DFT results

GeAt₂ in P6₃mc, same cell size and shape as SnAt₂ by r²SCAN+rVV10 → calculated lowest direct band-gap energy E_dir 1.704 eV
C₆Cl₄S₆Fe₂ in C2/m, at a pressure of 2 GPa by DFT-HSE06 → calculated lowest direct band-gap energy E_dir 3.026 eV
SrHgO2 in P63/mmc, on the lattice of CaHgO2 by DD-RSH-CAM+SOC → calculated lowest direct band-gap energy E_dir 5.177 eV
Ag₂LaLiP₂, thin (101̄0)-oriented layer, film thickness ~15 Å, plane indexed on the ordered lattice, Au replacing the outermost Ag atoms by mBEEF → calculated lowest direct band-gap energy E_dir 0.664 eV
AlBAs₂ in P4̄m2, -2% equibiaxial strain in (100) by WC (remark: doubtful: the gap is so narrow that the bands may be crossed or inverted) → calculated lowest direct band-gap energy E_dir 0.089 eV
ferroelectric LiTaO3 in R3c by mBJ → calculated lowest direct band-gap energy E_dir 5.129 eV; vs experiment: smallest direct gap = 4.9 eV (298 K)
CdZn3Se4 in Amm2 by HLE17 → calculated lowest direct band-gap energy E_dir 1.979 eV; vs experiment: CdZn3Se4 (alloy, F-43m): band gap = 2.46 eV (film, 15 K, photoluminescence)
magnesium silicide in Fm3̄m by r²SCAN0 → calculated lowest direct band-gap energy E_dir 3.559 eV; vs experiment: smallest direct gap = 2.17 eV (roughly, at 77 K, by reflectivity)
Pb₂Au₂LiNaTe₄ in P2, uniaxial [100] strain of -1% by DFT-PBEsol → calculated lowest direct band-gap energy E_dir 1.218 eV
ordered Sn₀.₂₅Si₀.₇₅ in P3m1, -0.75% equibiaxial strain in (0001) by B1WC → calculated lowest direct band-gap energy E_dir 0.943 eV
iron diboride in Pnma, at a pressure of 10 GPa by PBE0 → calculated lowest direct band-gap energy E_dir 2.070 eV
wurtzite GaN in P63mc, -2.4% uniaxial strain along [1-100] by N12-SX → calculated lowest direct band-gap energy E_dir 3.399 eV; vs experiment: unstrained GaN (P63mc): band gap = 3.39 eV (300 K)
Sn₃SSe₅ in R3, [11̄00]–[112̄0] shear strain: +3.6% by HSE06+D3(BJ) → calculated lowest direct band-gap energy E_dir 1.461 eV; vs experiment: unstrained Sn3SSe5 (alloy, P-3m1): optical gap = 1.41 eV (300 K, piezoreflectance)
CsCl-type magnesium oxide by TASK → calculated lowest direct band-gap energy E_dir 6.208 eV; vs experiment: MgO (Fm-3m): band gap = 7.77 eV
Ba3CaSe4 in P4/mmm, -4.5% uniaxial strain along [110], other dimensions held by DFT-HSE06 → calculated lowest direct band-gap energy E_dir 2.580 eV
BaLiP in P6₃/mmc by DFT-HSE06 → calculated lowest direct band-gap energy E_dir 1.704 eV